Gd2O3 (bixbyite, Ia-3, 80 atoms per cell) | experimental | volume of the conventional unit cell 1266 Å³, or 15.82 Å³ per atom
C16H8Br4I3S12 (P-1, 43 atoms per cell, 293 K, diffraction) | experimental | volume of the conventional unit cell 779.9 Å³, or 18.14 Å³ per atom
ZrCu4Ag (F-43m, Z = 4, polycrystal, X-ray powder diffraction) | experimental | volume of the conventional unit cell 337.1 Å³, or 14.05 Å³ per atom
LaB6 (CaB6 type, Pm-3m, Z = 1) | experimental | volume of the conventional unit cell 71.84 Å³, or 10.26 Å³ per atom